| Crystal | Space group | Theory | Remark | VRH Poisson's ratio | Longitudinal sound speed in the polycrystalline material [km s⁻¹] | S-wave velocity of the polycrystalline material [km s⁻¹] | θD^el [K] | experiment |
|---|---|---|---|---|---|---|---|---|
| perovskite CsCaH₃ | Pm-3m | GGA-PBEsol | - | 0.178 | 4.112 | 2.574 | 318.1 | - |
| pyrite PtP₂ | - | GGA-PBEsol | - | 0.238 | 6.269 | 3.677 | 488.0 | - |
| RhAsS | P2₁3 | r2SCAN meta-GGA | - | 0.230 | 6.402 | 3.791 | 492.9 | - |
| KNiCl₃ | Pm-3m | GGA-PBEsol | not the ground state; doubtful | 0.279 | 5.172 | 2.861 | 348.0 | - |
| half-Heusler HfPtPb | - | GGA-PBEsol | - | 0.318 | 3.853 | 1.990 | 237.6 | - |
| IrAg₇ | Fm-3m | HSE06 hybrid DFT | - | 0.360 | 3.716 | 1.739 | 226.7 | - |
| rock salt ZnO | - | GGA-PBEsol | - | 0.336 | 6.371 | 3.168 | 496.2 | ZnO (P63mc): Poisson's ratio = 0.358 (single crystal), longitudinal speed of sound = 6350 m/s, transverse speed of sound = 2.945 km/s (300 K); ZnO (wurtzite, P63mc): Debye temperature = 400 K (300 K) |
| rock salt LaS | - | DFT-LDA | - | 0.299 | 5.129 | 2.748 | 316.7 | Debye temperature = 276 K (calorimetric, low-temperature specific heat) |